Within HISS, an Al atom occupying a Co lattice site (site 1 of 2) in Co₃B₂O₆ (#58) (1 in 12) (remark: not the ground state) is found to have a calculated widest band gap in the vicinity of the Fermi level of 3.018 eV, a calculated electronic gap between occupied and empty levels of 3.018 eV, a total spin moment per cell of 32 Bohr magnetons and a largest single-site spin moment (m_max) of 2.728 Bohr magnetons. intermetallic La₃Co₂Cu₄ (#12) was studied in r2SCAN meta-GGA, where its Vzz(Co) equals 2.33 ×10²¹ V/m², its cobalt electric field gradient (EFG) asymmetry parameter equals 0.06, its magnitude of CQ(Co) equals 23.7 MHz and its highest Co NQR frequency equals 5.07 MHz. C10H12CoN6O6 (C2/c) was studied in r²SCAN+rVV10, where its Vzz(Co) equals -14.3 ×10²¹ V/m², its cobalt electric field gradient (EFG) asymmetry parameter equals 0.59, its magnitude of CQ(Co) equals 146 MHz and its highest Co NQR frequency equals 30.1 MHz. Within r²SCAN+rVV10, rhodium phosphide (Rh₃P₂) (#115) is found to have an energy width of the hyperbolic regime of 0.00 eV, a C* value in CIELAB colour space of 3, a L* colour parameter of 76, a red–green coordinate a* of 0.00, a CIE b* of -3 and a lowest of the three principal plasma energies of 3.50 eV. Within r2SCAN meta-GGA, intermetallic HfCuAuIn (#216) is found to have a distance between the nearest gold and indium atoms of 2.84 Å, a distance between the nearest copper and indium atoms of 2.84 Å and a distance between the nearest hafnium and copper atoms of 2.84 Å. Within TPSS, L11 PtCu (#166) (at 3 GPa) is found to have a volume of 13.5 Å3/atom. Within r²SCAN+rVV10, manganese gold indium telluride (MnAuInTe₃) (#63) is found to have a Vzz(Mn) of 3.45 ×10²¹ V/m², a manganese electric field gradient (EFG) asymmetry parameter of 0.19, a magnitude of CQ(Mn) of 27.5 MHz, a highest Mn NQR frequency of 8.19 MHz, a Vzz(In) of 16.4 ×10²¹ V/m² and an indium electric field gradient (EFG) asymmetry parameter of 0.14. Within r²SCAN+rVV10, C6H14Mn2N2O10P2 (P21/c) is found to have an electron DOS mass mde of 11 m_e, an effective density of states in the conduction band at 300 K of 8.9e+20 cm⁻³, a gap to the next-higher conduction band in the same spin channel of 0.00 eV, an effective hole mass of 29 m_e, a hole DOS mass mdh of 17 m_e and a Nv at 300 K of 1.8e+21 cm⁻³. Within r2SCAN meta-GGA, intermetallic Pd₈CuAu₃ (#1) is found to have a volume magnetization μ0M of 0.090 T and a degree of spin polarisation at the Fermi energy of -46 %. Within optB88-vdW, tantalum niobium phosphide (TaNb₂P₃) (#44) is found to have a volume of 16.2 Å3/atom. Within r²SCAN+rVV10, europium tin phosphide (EuSnP) (#129) is found to have a logarithmic volume derivative of the magnetic moment of 0.04 and a bulk modulus (K) of 53.7 GPa. Within r²SCAN+rVV10, In (101) grown on AgInS₂ (101) (remark: this method failed a lab check: work of separation) is found to have an ideal work of separation (W_sep) of 0.79 J/m^2. Within vdW-DF3-opt2, W₇Te₂S₁₂ (#8) is found to have an energy barrier for interlayer sliding of 1.95 meV/Å². Within r2SCAN meta-GGA, MgCo8 (I4/mmm) is found to have a σ_abs/V for a small spherical nanoparticle in water at λ = 400–700 nm of 15 μm²/μm³ and a σ_abs/V for a small spherical nanoparticle in water at λ = 700–1350 nm of 4.2 μm²/μm³. Within r2SCAN meta-GGA, Ca₃Cu₂Si₄O₁₄ (#15) (remark: elastically unstable) is found to have a stiffness matrix element C46 of -20.8 GPa. Within MS-B86bl, L21 MnFe₂Si (+1.5% biaxial strain in the (001) plane) is found to have a volume of 10.7 Å3/atom. In experiments on unstrained MnFe2Si (Fm-3m), the volume is 10.92 Å³/atom (diffraction). In₂Al₃AsP₄ (#160) (-1.6% biaxial strain in the (0001) plane) was studied in r2SCAN meta-GGA, where its volume equals 22.5 Å3/atom. RbZn₂(HPO₄)(PO₄) (#2) (at 300 K) was studied in r2SCAN meta-GGA, where its ω at 50% κph accumulation (100 nm grains) equals 39 cm⁻¹ and its ω at 90% κph accumulation (100 nm grains) equals 116 cm⁻¹. Within r²SCAN+rVV10, rubidium lanthanum actinium telluride (Rb₄La₃AcTe₈) (#166) is found to have a Vzz(La) of 1.95 ×10²¹ V/m², a lanthanum electric field gradient (EFG) asymmetry parameter of 0.33, a magnitude of CQ(La) of 9.69 MHz, a highest La NQR frequency of 2.05 MHz, a Vzz(Ac) of 5.57 ×10²¹ V/m² and an actinium electric field gradient (EFG) asymmetry parameter of 0.00. Within r²SCAN+rVV10, yttrium mercury telluride (YHg₂Te₄) (#166) is found to have a total magnetic moment per atom of 0.00 Bohr magnetons per atom. Within r2SCAN meta-GGA, an intermetallic Fe₃Al₁₃(112̄0) slab (#161) (top layer a half-occupied layer of Al, then 2 Al) is found to have an outward shift δz of outer Al atoms with respect to mid-slab of -0.08 Å. Within r²SCAN + spin-orbit coupling, Sr₂Ca₂As₂O (#139) is found to have an a-axis Seebeck coefficient αa (undoped, T = 900 K) of -326 μV/K and an undoped c-axis Seebeck coefficient at 900 K of -462 μV/K. Gd2S3 (Pnma) (at 300 K) was studied in r2SCAN meta-GGA, where its phonon thermal conductivity in the a direction inside one 100 nm grain equals 1.5 W/(m K), its lattice thermal conductivity along the b axis within a single 100 nm grain equals 2.9 W/(m K) and its lattice contribution to the thermal conductivity along c within one grain of size 100 nm equals 1.3 W/(m K). Within HSE06 hybrid DFT, ThAsTe (#129) is found to have a calculated VBM–CBM gap of 0.00 eV.